We ran DFT (r2SCAN) on YNi2 (Fd-3m) and found that its bulk modulus B0 is 129 GPa.
When Ti2CN (P4/mmm) ((1,1) superlattice) is calculated with optB88-vdW, the ρλ along the c-axis is 9.058 10⁻¹⁶ Ω m².
We ran r2SCAN+rVV10 on RbNaAsH (P3m1) and found that its heat of formation is -0.45 eV per atom.
When Sr2Pb2Ti3O10 (Imm2) is calculated with rev-vdW-DF2, the magnetic moment is 0.00 μB per atom.
We ran HSE06 with spin-orbit coupling on Th(SO4)(SeO3) (Pmn21) and found that its Eg,dir − Eg (HSE06+SOC) is 0.00 eV and its Eg(HSE06) − Eg(HSE06+SOC) is 0.00 eV.
When zinc blende ZnSe (F-43m) ((110) biaxial strain, ε = +1%) is calculated with DFT-PBEsol, the longitudinal sound speed in the polycrystalline material is 4.349 km s⁻¹, the vt (polycrystal) is 2.324 km s⁻¹ and the Debye temperature from elastic wave velocities is 273.4 K. In experiments on unstrained ZnSe (F-43m), the longitudinal speed of sound is 4.58 km/s and the transverse speed of sound is 2.46 km/s. In experiments on unstrained ZnSe (zincblende, F-43m), the Debye temperature is 271 K (calorimetric, low-temperature limit).
We ran DFT-PBEsol on YSi2 (P6/mmm) and found that its density of states N(E) averaged over approximately EF ± 0.2 eV is 0.602 states/eV per atom.
When Ca2AsI (R-3m) is calculated with DFT-PBEsol, the lattice parameter along the a axis is 4.334 angstrom, the lattice parameter c is 22.05 angstrom, the density ρ is 3.916 g/cc and the mean NN distance is 3.004 angstrom. Experimentally, it has a = 4.397 Å.
When the Ca-Mg-Al compound CaMgAl (P-62m) is calculated with r2SCAN, from the optical spectrum, the intraband plasma frequency is 4.28 eV.
We ran DFT (r2SCAN) on Ni3(BO3)2 (trinickel diborate) (Pnnm) and found that its density ρ is 4.90 g/cc, its signed distance to the hull of all other phases (positive above) is -9 meV atom⁻¹ and its atomisation energy per atom is 5.76 eV per atom.
When CoMnO3(OH) (Pm) is calculated with DFT (r2SCAN), the heat of formation is -1.54 eV per atom.
We ran hybrid DFT (HSE06) on Cs2PbSnF6 (R3) and found that its calculated E_gap is 4.61 eV.
When TaMnCo2As2 (P21/m) is calculated with DFT-PBE, the density ρ is 10.34 g/cc, the atomisation energy per atom is 5.00 eV per atom and the density of states at the Fermi energy is 0.25 per eV per atom.
When Cd3GaSb3 (cadmium gallium antimonide) (P2_1/c) is calculated with r2SCAN+rVV10, the density ρ is 6.21 g/cc, the signed distance to the hull of all other phases (positive above) is 55 meV atom⁻¹ and the atomisation energy per atom is 2.25 eV per atom.
When NaNbS2 (sodium niobium sulfide) (P6_3/mmc) is calculated with DFT-PBEsol, the density ρ is 4.275 g/cc, the mean NN distance is 2.562 angstrom, the lattice parameter along the a axis is 3.375 angstrom, the lattice parameter c is 14.18 angstrom and the mean bond length between the S site and its 6 nearest neighbours is 2.640 angstrom. Experiment gives it a = 3.336, c = 14.52 Å.
We ran r2SCAN+rVV10 on Pb3O2(OH)2 (C2/c) and found that its density ρ is 8.32 g/cc and its atomisation energy per atom is 4.01 eV per atom. Experimentally, Pb3O2(OH)2 (P-421c) has a density of 7.41 g/cm³.